First-principles data

Crystal; Symmetry; Case; Method; Result; experiment
Hf5TiN6; C2/m; (131)-oriented surface, Hf5TiN6-terminated, with Hf5TiN6 beneath; r2SCAN; surface energy 1.6 J/m^2; -
Ra2Mn(OH)6; P21/c; -; HSE06; theoretical VBM–CBM gap 3.6 eV; -
RuWMoO8; Cm; -1.5% biaxial strain in the (100) plane; MACE-MPA-0 (machine-learned potential); average volume per atom 14 A^3/atom; -
Y2Ti2O7; P21; -; r2SCAN; formation energy per atom -3.7 eV per atom; Y2Ti2O7 (Fd-3m): formation enthalpy = -3870 kJ/mol (powder, 298.15 K, oxide melt solution calorimetry)